DFT results

* rhombohedral SrRh₆Se₈ (R3̄): DFT (r2SCAN) CIELAB lightness L* 75, CIELAB a* -2, CIE b* 4, CIE 1976 a,b chroma 5
* tetragonal SrWO₄ (P4/nbm), point defect Nb_W: hybrid DFT (HSE06) (+/-) defect level above the top of the valence band 1.79 eV, (+/-) defect level below the bottom of the conduction band 3.55 eV
* orthorhombic BaIr₂Zn₅ (Immm): DFT (r2SCAN) bulk resistivity times mean free path along the axis where the product is largest 27.5 ×10⁻¹⁶ Ω m²
* tetragonal LaEuRu₄Si₄ (P4/mmm): DFT (r2SCAN) C_abs/V of a small sphere in water (400–700 nm) 17 μm²/μm³, C_abs/V of a small sphere in water (700–1350 nm) 7.8 μm²/μm³
* trigonal Ta₃Nb₄N₇ (P3m1): vdW-DF3-opt1 formation enthalpy -1.43 eV/atom
* (100) orthorhombic Cd₂ZnS₃ surface (Imm2), Cd₂ZnS₃-terminated, with Cd₂ZnS₃ beneath, from the bulk band edges: DFT (r2SCAN) surface electron affinity (EA) 4.47 eV
* monoclinic Sc₂VPd₃ (P2/m): optB86b-vdW N(E) within ~0.4 eV of EF 0.897 states/eV per atom, spin polarization near EF 28.87 %, maximum site-projected spin moment 2.194 μB
* orthorhombic Ca₂MnO₃ (Immm): r²SCAN+U ΔE to next VB (same spin) 0.22 eV
* zincblende Si₀.₅Ge₀.₅, B_Ge-Oᵢ complex, ordered alloy: hybrid DFT (HSE06) (remark: shallow levels aren't counted) stable charge state for all Fermi levels in the gap -1 e
* trigonal B₃PAsSb (P3m1), uniaxial [0001] strain of +1.6%: hybrid DFT (HSE06) calculated bandgap 1.02 eV
* Sc2Cu5Zn12 (R-3m): DFT (r2SCAN) Im ε_inter at ħω = 0.5 eV 164, Im ε_inter at ħω = 0.75 eV 85, Im ε_inter at ħω = 1 eV 47, Im ε_inter at ħω = 1.25 eV 28, Im ε_inter at ħω = 1.5 eV 17, Im ε_inter at ħω = 2 eV 12
* monoclinic Cs₂Sc₂ZrSe₆ (C2/m): r²SCAN+rVV10 E_hull 0.0 meV/atom, cohesive energy per atom 4.75 eV/atom, crystal density 4.56 g/cm^3
* orthorhombic CuMnVO₄ (Cmcm), transition: Néel: HSE06 fit to orders, Monte Carlo Néel temperature from HSE06 energy mapping 26 K [experiment: Néel temperature = 20 K (for Mn, roughly, of the Mn moments, by magnetic susceptibility and heat capacity)]
* orthorhombic Ca₂SnO₄ (Pbam): DFT (LDA) calculated minimum direct band gap 2.839 eV [experiment: band gap = 5.05 eV]
* SmSbTe (P4/nmm): r²SCAN+rVV10 DOS at EF with SOC 0.17 per eV per atom
* triclinic C₁₈H₁₂Cl₂MnN₆ (P1̄): r²SCAN+rVV10 E_hull 221 meV/atom, cohesive energy per atom 5.26 eV/atom, crystal density 1.69 g/cm^3
* monoclinic C₁₁H₁₄O₅ (P2₁): r²SCAN+rVV10 shifted to the HSE06 gap refractive index n at 21° from [100] (λ = 589 nm) 1.58, nb(589 nm) 1.73, refractive index at 589 nm at 10° to the c axis 1.83
* Ra(OH)Br·2H2O (P4/nmm): r²SCAN+rVV10 splitting of the top two valence bands 0.00 eV
* cubic NdAg₂In (Fm3̄m): DFT (r2SCAN) (remark: without LO-TO splitting) top zone-centre optical mode 135 1/cm
* hexagonal KPd₂Pb (P6₃/mmc): DFT (r2SCAN) formation enthalpy -0.24 eV/atom
* orthorhombic Na₃TlO₂ (Pnma): hybrid DFT (HSE06) ion-clamped dielectric constant 4.26, refractive index n 2.07, Δn 0.055, below-gap reflectance 0.121, electronic polarisability 12.7 Å³ per formula unit
* cubic Y₂O₃ (Ia3̄), Ge_Y-Hf_Y complex: DFT (r2SCAN) (remark: some electrons of Ge_Y(-2) may be the host's own) association energy for Ge_Y[2-] + Hf_Y[+] -> (Ge_Y-Hf_Y)[-] (positive = bound) 0.95 eV, association energy for Ge_Y[2-] + Hf_Y[0] -> (Ge_Y-Hf_Y)[2-] (positive = bound) 1.00 eV
* rhombohedral Y₈C₃NSe₄ (R3̄m), point defect Te_Se (site 1 of 2), 1 out of 8: DFT (LDA) N(E) within ~0.4 eV of EF 0.180 states/eV per atom
* triclinic VNi₄Pt₄ (P1): DFT (r2SCAN) volume magnetization μ0M 0.25 T, spin polarization ratio at the Fermi level -46 %